When Sc5Ag4Zn [P4/mmm, no. 123] is calculated with PET-OMAD-S (machine-learned potential) (remark: without LO-TO splitting), the top optical phonon is 214 cm-1.
When LiFeSn2O6 [R3, no. 146] is calculated with GGA-PBEsol (remark: not the ground state; without LO-TO splitting), the top optical phonon is 630 cm-1.
We ran B3LYP on holmium phosphate (HoPO4) [I41/amd, no. 141] (remark: without LO-TO splitting) and found that its top optical phonon is 1049 cm-1. Measurements on it find a highest zone-centre phonon of 1057 cm⁻¹ (Raman).
We ran GGA-PBEsol on CsNa2As [Fm-3m, no. 225] (remark: without LO-TO splitting) and found that its top optical phonon is 136 cm-1.